Simulation summary

Compound, Symmetry, Case, Functional, Remark, Result, lab value
ZrTiMoPt, F-43m, -, r²SCAN, -, L* (CIELAB colour) 80; a* 0.00; CIELAB yellow-blue coordinate b* -7; CIELAB chroma 7, -
Mn2ZnGaGe2, P4mm, -, r²SCAN, -, average volume per atom 16 Å³ per atom, -
Sc2In3NpSe6, C2/m, -, r2SCAN+rVV10, -, principal component of the electric field gradient at the scandium site 0.28 ×10²¹ V/m²; η_Q(Sc) 0.09; magnitude of the Sc quadrupole coupling constant 1.50 MHz; highest Sc NQR frequency 0.321 MHz, -
LaPt4Si, Cmcm, -, r²SCAN, -, interband ε_2 at 0.5 eV 43; interband ε_2 at 0.75 eV 49; interband ε_2 at 1 eV 44; interband ε_2 at 1.25 eV 34; interband ε_2 at 1.5 eV 27; interband ε_2 at 2 eV 23, -
C24H30Dy2O18P6, P-1, -, r2SCAN+rVV10, -, bulk-to-shear modulus ratio 2.04; longitudinal sound velocity 3.69 km s⁻¹; sound velocity v_T (shear mode) 2.01 km s⁻¹; mean sound velocity v_m 2.24 km s⁻¹; Θ_D 307 K; minimum phonon thermal conductivity 0.91 W/(m K), -
Li5La5Si4N12, P-4b2, "nitrogen vacancy defect (VN), 8i site at (0.03, 0.33, 0.81), under the growth conditions most favorable for the defect", r2SCAN with HSE06 band edges, -, "defect formation energy ΔH_D,q (q = +3, E_F = E_V) -3.58 eV; defect formation energy ΔH_D,q (q = +2, E_F = E_V) -2.61 eV; defect formation energy ΔH_D,q (q = +1, E_F = E_V) -1.27 eV; defect formation energy ΔH_D,q (q = 0, E_F = E_V) 1.75 eV; defect formation energy ΔH_D,q (q = -1, E_F = E_V) 5.29 eV", -
Bi3GaO6, Cm, spin polarisation off, r2SCANh, -, calculated VBM–CBM gap 3.6 eV, -
SnSe, Fmm2, pressure: 1 GPa, vdW-DF3-opt2, -, average volume per atom 28 Å³ per atom, SnSe (Fm-3m) at ambient pressure: volume = 27.27 Å³/atom (diffraction)
Ba2LaAlO5(101), I4/mcm, -, r²SCAN, -, specific surface energy 0.3 J m⁻², -
GeTa2O6, Cc, "nitrogen at the oxygen position (NO), Wyckoff site 4a, x = 0.42, y = 0.42, z = 0.08", HSE, further charges may be stable, charge-state transition level (3+/2+) referenced to the VBM 0.55 eV; charge-state transition level (3+/2+) under the CBM 2.75 eV; charge-state transition level (2+/1+) referenced to the VBM 0.63 eV; charge-state transition level (2+/1+) under the CBM 2.67 eV; charge-state transition level (1+/1-) referenced to the VBM 0.97 eV; charge-state transition level (1+/1-) under the CBM 2.32 eV, -
C15 CaNi2, -, -, r²SCAN, -, Re(ε) at 633 nm -7.1; imaginary part of the dielectric function at 633 nm 17, -
BaDy2PdO5, P4/mbm, palladium vacancy defect (VPd), r2SCAN with HSE06 band edges, further charges may be stable; 4f levels left out, charge-state transition level (2+/0) referenced to the VBM 0.50 eV; charge-state transition level (2+/0) under the CBM 3.38 eV; acceptor ionization energy (0/1-) 0.78 eV; charge-state transition level (0/1-) under the CBM 3.11 eV; charge-state transition level (1-/2-) referenced to the VBM 0.81 eV; charge-state transition level (1-/2-) under the CBM 3.08 eV, -
NbAg2, P6/mmm, -, DFT-LDA, -, average volume per atom 16 Å³ per atom, -
Hf2Ni9Sn, P4/mmm, "neutral nickel on the tin site (NiSn), periodic cell with 48 atoms", SOGGA, -, average DOS within approximately ±0.4 eV of the Fermi level 0.720 states/eV per atom; DOS spin polarization near E_F -8.37 %; net spin magnetisation per cell 1.319 μ_B; max. atomic spin moment m_s 0.616 μ_B, -
"hexagonal BaAgSb(10-12)/hexagonal MoTe2(0001) stack, lattice match 2", -, -, r2SCAN+rVV10, -, ideal work of separation 0.540 J m⁻²; shortest nearest-neighbour distance across the interface 2.98 Å; interface dipole potential step ΔV -0.585 eV, -
ThRu2Si2, I4/mmm, dilute P solute, r²SCAN, it replaces Si, ΔH_sol at saturation -0.13 eV; solute relaxation volume -2.3 Å³ per solute atom, -
Lu2TlC, P63/mmc, -, r²SCAN, -, principal component of the electric field gradient at the lutetium site 6.67 ×10²¹ V/m²; η_Q(Lu) 0.00; magnitude of the Lu quadrupole coupling constant 563 MHz; highest Lu NQR frequency 121 MHz; principal component of the electric field gradient at the thallium site -83.3 ×10²¹ V/m²; η_Q(Tl) 0.00, -
KCuHfSe2S, Cmcm, at a temperature of 300 K, r²SCAN, -, median group velocity of heat-carrying phonons along the direction of lowest thermal conductivity 1.4 km s⁻¹; median lifetime of heat-carrying phonons along the direction of lowest thermal conductivity 16 ps, -
Zr3Rh2PdZnIn2, Amm2, -, r²SCAN, "metallic, and in good metals electrons carry most of the heat", bulk-to-shear modulus ratio 2.86; longitudinal sound velocity 4.78 km s⁻¹; sound velocity v_T (shear mode) 2.33 km s⁻¹; mean sound velocity v_m 2.62 km s⁻¹; Θ_D 296 K; minimum phonon thermal conductivity 0.75 W/(m K), -
Sr2LaZn9, R-3m, -, r²SCAN, -, average volume per atom 20 Å³ per atom, -
Ta3S8Br6, P-1, -, r2SCAN+rVV10, -, 5d-projected electron count per Ta site in the occupied bands 3.7; 3p-projected electron count per S site in the occupied bands 4.2; 4p-projected electron count per Br site in the occupied bands 5.3; Br 4p-band center vs. VBM (occupied states) -2.36 eV, -
RbCoRuCl6, C2, -, r2SCAN+U+rVV10, -, distance to the convex hull 50 meV per atom; crystal density 3.11 g/cm^3, -
GaPO4, I-4, -, GGA-PBEsol, -, average volume per atom 15 Å³ per atom, "GaPO4 (P3121): volume = 12.74 Å³/atom (293 K, diffraction)"
Ba3SrAu2O, C2/m, +0.5% uniaxial strain parallel to [010], MACE-MPA-0 (machine-learned potential), -, average volume per atom 33 Å³ per atom, -